{"formula": "C12H10CrO6", "sg": "P21", "xc": "r2SCAN+rVV10", "formation enthalpy [eV/atom]": -0.36}
{"formula": "(001)-oriented tetragonal SmNi₂Sn₂ surface", "sg": "P4/nmm", "case": "spin polarisation off", "xc": "r²SCAN", "specific surface energy [J/m2]": 1.29}
{"formula": "tetragonal BaCaMg₂Ni", "sg": "P4/mmm", "xc": "r²SCAN", "Ca-site Vzz [×10²¹ V/m²]": -3.48, "asymmetry parameter of the electric field gradient at Ca": 0.00, "absolute value of eQV_zz/h at the calcium nucleus [MHz]": 3.43, "Ca NQR frequency ν_NQR (highest line) [MHz]": 0.735}
{"formula": "monoclinic Ba₆Sc₂Al₄O₁₅", "sg": "P2/c", "case": "O vacancy (V_{O}), 4g (0.32, 0.18, 0.69)", "xc": "r2SCAN with HSE06 band edges", "remark": "further charges may be stable", "(+2/0) level relative to the valence band maximum [eV]": 3.52, "(+2/0) level's depth below the conduction band minimum [eV]": 1.85, "acceptor ionization energy (0/−1) [eV]": 4.92, "(0/−1) level's depth below the conduction band minimum [eV]": 0.45, "(−1/−2) level relative to the valence band maximum [eV]": 5.16, "(−1/−2) level's depth below the conduction band minimum [eV]": 0.21}
{"formula": "orthorhombic Sr₂La₂O₅", "sg": "Cmce", "xc": "r²SCAN", "D_calc [g/cm^3]": 6.17, "energy relative to the most stable decomposition products [meV per atom]": 60, "cohesive energy (E_coh) [eV/atom]": 6.16}
{"formula": "triclinic Li₄Mo₅O₁₇", "sg": "P1̄", "xc": "r2SCAN shifted to the HSE06 gap", "direct absorption onset at α = 1 μm⁻¹ [eV]": 4.57, "calculated blueshift of the absorption onset from the bandgap [eV]": 0.05, "direct absorption onset at α = 10 μm⁻¹ [eV]": 4.90, "α_dir(589 nm) [per μm]": 0.00, "ideal solar cell efficiency η (thickness L = 0.5 μm, direct absorption) [%]": 0.0}
{"formula": "MoAl3", "sg": "C2/m", "case": "electrons", "xc": "r2SCAN with spin–orbit coupling", "remark": "The undoped crystal's own electrons and holes change the coefficient by 10 μV/K or more up to 10¹⁹ per cm³ at 300 K, up to 10²⁰ at 600 K and up to 10²⁰ at 900 K, and the second set's often at heavier doping and lower temperature too. Those values hang on the overlap, and on giving electrons and holes the same relaxation time. HSE06 gives these bands a gap of 0.09 eV", "S at carrier concentration 1e+18 cm⁻³ and T = 600 K [μV/K]": -47, "S at carrier concentration 1e+19 cm⁻³ and T = 600 K [μV/K]": -53, "S at carrier concentration 1e+20 cm⁻³ and T = 600 K [μV/K]": -87, "S at carrier concentration 1e+21 cm⁻³ and T = 600 K [μV/K]": -83}
{"formula": "monoclinic C₁₄H₁₈BrNOS", "sg": "P2₁", "xc": "r2SCAN with spin–orbit coupling", "r²SCAN bandgap including SOC [eV]": 3.79}
{"formula": "ScAuGe", "sg": "P-6m2", "lab value": "ScAuGe (P63mc): volume 18.34 Å³/atom (diffraction)", "xc": "r²SCAN", "average volume per atom [A^3/atom]": 18.6}
{"formula": "tetragonal Ni₁₂In₂AlGa", "sg": "I4/mmm", "xc": "TM", "near-Fermi-level density of states (DOS, window half-width ≈ 0.4 eV) [states/eV per atom]": 0.819, "near-EF spin polarization [%]": -36.18, "max. atomic spin moment ms [Bohr magnetons]": 0.393}
{"formula": "tetragonal CsSc₂OTe₂", "sg": "P4/mmm", "xc": "r²SCAN", "D_calc [g/cm^3]": 4.90, "energy relative to the most stable decomposition products [meV per atom]": 14, "cohesive energy (E_coh) [eV/atom]": 4.73, "density of states at the Fermi level [per eV per atom]": 0.31}
{"formula": "LaAu2Si2", "sg": "P4/nmm", "lab value": "LaAu2Si2 (I4/mmm): volume 19.15 Å³/atom (diffraction)", "xc": "HSE06", "average volume per atom [A^3/atom]": 19.6}
{"formula": "monoclinic Nb₂V₂Pt", "sg": "P2/c", "case": "2:2 superlattice", "xc": "r²SCAN", "near-Fermi-level density of states (DOS, window half-width ≈ 0.4 eV) [states/eV per atom]": 1.035}
{"formula": "R-3m Ba3As2O8(0001) on Fddd Ag2SeO4(001)", "xc": "r2SCAN+rVV10", "work of separation W_sep [J/m2]": 0.55, "d_min (film–substrate) [Å]": 2.32, "interface dipole potential [eV]": -2.17}
{"formula": "tetragonal TaMoO₄", "sg": "I4₁md", "xc": "r2SCAN+U", "net magnetic moment μ [Bohr magnetons per atom]": 0.17}
{"formula": "cubic IrSbTe", "sg": "P2₁3", "case": "Ir vacancy (V_{Ir}), Δμ at the growth limit of lowest defect ΔHf", "xc": "r2SCAN with HSE06 band edges", "midgap formation energy [eV]": 2.35}
{"formula": "trigonal Li₅Br₄Cl", "sg": "P3m1", "xc": "HSE06", "calculated band-gap energy [eV]": 6.10}
{"formula": "orthorhombic Cu₂AuIn", "sg": "Pmmn", "xc": "r²SCAN", "bare intraband plasma frequency ħω_p [eV]": 8.42, "smallest principal value of unscreened ħω_p [eV]": 7.81, "lowest-energy plasmon [eV]": 11.99, "plasmonic quality factor −ε1/ε2 at 633 nm": 1.8, "total solar absorptance of an opaque surface [%]": 23, "light transmittance τv of a 10 nm layer [%]": 43}
{"formula": "hexagonal K₃SmSi₂O₇", "sg": "P6₃/mcm", "xc": "r²SCAN", "elastic constant C11 [GPa]": 142, "elastic constant C12 [GPa]": 66.5, "elastic constant C13 [GPa]": 56.7, "elastic constant C33 [GPa]": 166, "elastic constant C44 [GPa]": 44.9}
{"formula": "Sc2CrAuC", "sg": "P4/mmm", "xc": "r²SCAN", "ρλ along the worst axis [×10⁻¹⁶ Ω m²]": 26.4, "spin polarization of the current [%]": 7}
{"formula": "(100)-oriented tetragonal CaNiPN surface", "sg": "P4/nmm", "case": "film thickness 5.4 Å", "xc": "r2SCAN+rVV10", "vacuum work function [eV]": 3.30}
{"formula": "trigonal TlCaMoCl₆", "sg": "P3̄1c", "xc": "r2SCAN+U+rVV10", "ΔE to next VB (same spin) [eV]": 0.04}
{"formula": "Ca₂MnI₆", "case": "neutral I vacancy (V_{I}) in a sheet, supercell size: 36 atoms", "xc": "r2SCAN+rVV10", "calculated max. energy gap near EF [eV]": 2.689, "calculated ε(lowest unoccupied) − ε(highest occupied) [eV]": 0.023}
{"formula": "hexagonal Cu₂TiAl", "sg": "P6₃/mmc", "xc": "r²SCAN", "average QTAIM charge of Cu [e]": -1.43, "average QTAIM charge of Ti [e]": 1.40, "average QTAIM charge of Al [e]": 1.46}
{"formula": "tetragonal WMnIr₂", "sg": "I4/mmm", "xc": "r2SCAN with spin–orbit coupling", "Mn orbital magnetic moment (spin quantization axis along c) [Bohr magnetons]": 0.059, "mL(Mn) with spins along the a direction [Bohr magnetons]": 0.047}
{"formula": "monoclinic Tl₃InP₂Bi₂", "sg": "C2", "xc": "r²SCAN", "calculated band-gap energy [eV]": 0.00}
{"formula": "orthorhombic NbTaMo₄", "sg": "Cmmm", "case": "sheared by +4.5% between the [100] and [001] axes", "xc": "PBEsol", "lowest zone-center optical phonon frequency (negative if imaginary) [cm⁻¹]": 158.8}
{"formula": "triclinic AuInTe₂", "sg": "P1̄", "xc": "r2SCAN+rVV10", "convex hull distance ΔE_hull [meV per atom]": 44, "cohesive energy (E_coh) [eV/atom]": 3.11, "D_calc [g/cm^3]": 7.40, "spin-orbit-corrected formation energy per atom [eV/atom]": -0.226}
{"formula": "monoclinic NaSr₂PuO₆", "sg": "P2₁/c", "case": "temperature: 600 K", "xc": "r²SCAN", "third-order force as a percentage of the second-order force for classical thermal displacements": 19, "percentage contribution of four-phonon processes to the scattering of heat-carrying phonons": 18, "wave-like tunneling share of κL in percent": 31}
{"formula": "orthorhombic C₂H₆Br₅SeTa", "sg": "Cmc2₁", "case": "at p = 1 GPa", "xc": "rVV10", "calculated band-gap energy [eV]": 1.77}
{"formula": "rhombohedral graphite (C)", "case": "ε_[112̄0] = -0.5%, uniaxial", "lab value": "unstrained C (R-3m): volume 8.74 Å³/atom (diffraction)", "xc": "rev-vdW-DF2", "average volume per atom [A^3/atom]": 8.7}
{"formula": "TlIn5Br6", "sg": "C2/m", "xc": "r2SCAN+rVV10", "hole mass 13° off the c-axis [mₑ]": 0.31, "mh* (13° from a*) [mₑ]": 0.32, "b-axis hole mass mh,b [mₑ]": 0.33}